Simulation summary

* CeErS3 in P21/m, (100) surface, ending in S over Er (out of ErS), S (out of ErS) and CeS: DFT (r2SCAN) average surface stress (fxx + fyy)/2 (positive in tension) 0.4 N/m
* PbIF in P4/nmm: r²SCAN+rVV10 mean atomic volume 26.3 Å^3/atom; vs lab value: volume 26.33 Å³/atom (293 K, diffraction)
* Ca₂AuAs₂ in P6̄m2: DFT (r2SCAN) mean atomic volume 25.2 Å^3/atom
* anti-Ruddlesden–Popper Ca₄Bi₂O(001)/tetragonal SnO₂(100) interface: r²SCAN+rVV10 ideal work of separation (W_sep) 1.42 J/m², shortest distance across the interface 2.15 Å, interfacial dipole -2.30 eV
* Li₃CoFeO₅ in C2/m: r²SCAN+U shifted to the HSE06 gap n(589 nm) at 33° from c 2.08, refractive index at 589 nm nearly normal to the ac plane 2.80, n(589 nm) at 16° from the a axis 2.95
* Co₃NiCu₈ in P3̄m1: DFT (r2SCAN) largest atomic magnetic moment 1.98 μ_B, magnetization 0.00 T, magnitude of the spin polarization at the Fermi level 0.00 %, FM stabilisation energy against the most favourable competing order -16 meV per magnetic atom
* La2Rh3Ga in R-3m: DFT (r2SCAN) Re εr at 633 nm wavelength 2.3, Im(ε) at 633 nm 27
* Ba6P3O in Cmc21, at 300 K: r²SCAN+rVV10 frequency ω at which the normalized cumulative κL reaches 50% 26 cm⁻¹, frequency ω at which the normalized cumulative κL reaches 90% 69 cm⁻¹